{"compound": "VZnP2O7", "space_group": "P-1, No. 2", "method": "r2SCAN+U", "Curie–Weiss temperature [K]": -15}
{"compound": "ZrPdSi", "space_group": "Pnma", "system": "electrons", "method": "HSE06 + spin-orbit coupling", "thermoelectric power at 300 K and a carrier density of 1e+18 cm⁻³ [μV K⁻¹]": -9, "thermoelectric power at 300 K and a carrier density of 1e+19 cm⁻³ [μV K⁻¹]": -10, "thermoelectric power at 300 K and a carrier density of 1e+20 cm⁻³ [μV K⁻¹]": -22, "thermoelectric power at 300 K and a carrier density of 1e+21 cm⁻³ [μV K⁻¹]": -21}
{"compound": "Rh(111)/Si-terminated La2SiO5(010)", "method": "r2SCAN+rVV10", "interface distance d_int [Å]": 1.97}
{"compound": "Pt2NiS4", "space_group": "Fd-3m, No. 227", "method": "r²SCAN", "formation energy per atom [eV atom⁻¹]": -0.45}
{"compound": "AuAg4F", "space_group": "P4/mmm, No. 123", "method": "r²SCAN", "minimum Ag–F interatomic distance [Å]": 2.60, "shortest Ag–Ag distance [Å]": 2.88, "shortest Au–Au distance [Å]": 2.89}
{"compound": "SnTi2C MAX phase", "method": "PBE+D3", "bulk elastic modulus [GPa]": 150, "lab value": "bulk modulus 152 GPa (211 MAX phase, hexagonal, powder, 300 K, high-pressure synchrotron XRD in DAC)"}
{"compound": "Ta4GeC2P", "space_group": "P-6m2, No. 187", "method": "r²SCAN", "phosphorus electric field gradient (V_zz) [×10²¹ V/m²]": -0.41, "EFG asymmetry parameter η at the P site": 0.00}
{"compound": "NiPd6Pt2", "space_group": "C2/m", "method": "r²SCAN", "Drude plasma energy ħΩ_p [eV]": 4.72, "rms Fermi velocity ⟨v_F²⟩^(1/2) [×10⁵ m/s]": 3.22, "electrical resistivity times electron MFP [×10⁻¹⁶ Ω m²]": 9.23, "lowest plasma frequency ω_p [eV]": 4.35, "Drude plasma energy (maximum over directions) [eV]": 5.00, "best-axis ρλ [×10⁻¹⁶ Ω m²]": 8.61}
{"compound": "ZnGdCsSe3", "space_group": "Cmcm, No. 63", "system": "absolute temperature 600 K", "method": "r2SCAN+rVV10", "median speed of heat-carrying phonons along the highest-κ direction [km/s]": 1.3, "median relaxation time τ of the heat carriers in the direction of maximum thermal conductivity [ps]": 4.4}
{"compound": "Sr2VS4", "space_group": "Pnn2", "method": "r2SCAN+rVV10", "electron effective mass [m_0]": 6.80}
{"compound": "film of fcc Co(100) on cubic Ir(100)", "method": "r2SCAN+rVV10", "work of interfacial separation [J m-2]": 5.08, "smallest cross-interface atomic separation [Å]": 2.35, "work function of the film minus that of the substrate [eV]": -1.20}
{"compound": "Zn17ScLa", "space_group": "R3m, No. 160", "method": "r²SCAN", "C11 [GPa]": 173, "C12 [GPa]": 57.8, "C13 [GPa]": 46.9, "C33 [GPa]": 184, "C44 [GPa]": 57.1, "C14 [GPa]": -1.6}
{"compound": "Ag5SbS4", "space_group": "Cmc21", "method": "r2SCAN+rVV10", "lattice parameter a [Å]": 7.783, "b lattice parameter [Å]": 12.312, "lattice parameter c [Å]": 8.580, "lab value": "a = 7.833, b = 12.458, c = 8.527 Å (diffraction, on the paper's own axes)"}
{"compound": "Mg3La6N", "space_group": "R-3m, No. 166", "method": "r²SCAN", "minimum La–N interatomic distance [Å]": 2.52, "shortest Mg–Mg distance [Å]": 3.53}
{"compound": "TaScO4", "space_group": "C2/c, No. 15", "method": "r²SCAN", "lowest Γ-point phonon frequency excluding acoustic modes (imaginary reported as negative) [cm^-1]": 105.7, "mean electronic dielectric constant ε_∞": 4.878, "orientationally averaged refractive index in the long-wavelength limit": 2.209}
{"compound": "NbYCa2O6", "space_group": "P2_1/c, No. 14", "system": "positive charge carriers (holes)", "method": "r2SCAN + spin-orbit coupling", "thermoelectric power at 600 K and a carrier density of 1e+18 cm⁻³ [μV K⁻¹]": 825, "thermoelectric power at 600 K and a carrier density of 1e+19 cm⁻³ [μV K⁻¹]": 627, "thermoelectric power at 600 K and a carrier density of 1e+20 cm⁻³ [μV K⁻¹]": 428, "thermoelectric power at 600 K and a carrier density of 1e+21 cm⁻³ [μV K⁻¹]": 230}
{"compound": "In7P4As3", "space_group": "R3m, No. 160", "method": "PBE0-1/3", "calculated smallest valence-to-conduction band gap at the same k-point [eV]": 1.876}
{"compound": "Al11Ti5", "space_group": "P4mm, No. 99", "system": "Pb atom occupying an Al lattice site (Pb_Al) (site 7 of 7), site fraction 1/22", "method": "GGA-PBEsol", "mean density of states in a window of roughly ±0.4 eV centred on E_F [states/eV per atom]": 0.485}
{"compound": "K2TeI2Br2", "space_group": "Fmmm, No. 69", "method": "TM", "V/N [Å3/atom]": 37.2}
{"compound": "ZnIrTaMg", "space_group": "F-43m, No. 216", "method": "r²SCAN", "minimum Mg–Ir interatomic distance [Å]": 2.72, "minimum Mg–Zn interatomic distance [Å]": 2.72, "minimum Ta–Ir interatomic distance [Å]": 2.72}
{"compound": "Ir2PaCa2", "space_group": "C2/c, No. 15", "method": "r²SCAN", "calcium electric field gradient (V_zz) [×10²¹ V/m²]": -3.27, "EFG asymmetry parameter η at the Ca site": 0.53, "magnitude of the Ca quadrupole coupling constant [MHz]": 3.23, "highest ν_NQR(Ca) [MHz]": 0.671}
{"compound": "reidite (ZrSiO4)", "space_group": "I4_1/a, No. 88", "system": "P atom occupying a Si lattice site (P_Si), at the defect's most favorable μ limit", "method": "r2SCAN with HSE06 band edges", "remark": "further charges may be stable", "formation energy with the Fermi level at midgap [eV]": -0.23}
{"compound": "GdSi", "space_group": "Pnma, No. 62", "method": "r²SCAN", "occupation n_5d per Gd atom": 2.3, "occupied Gd 5d band center relative to the Fermi level [eV]": -2.02, "occupation n_4f per Gd atom": 7.0, "occupied Gd 4f band center relative to the Fermi level [eV]": -5.12, "occupation n_3p per Si atom": 2.9, "occupied Si 3p band center relative to the Fermi level [eV]": -2.88}
{"compound": "BiHP4O12(0 1 0) surface", "space_group": "P-1, No. 2", "system": "terminated by H (out of HO) over O, O, P, O (out of HO) and PO, from the bulk band edges", "method": "r²SCAN", "surface ionization potential [eV]": 8.38}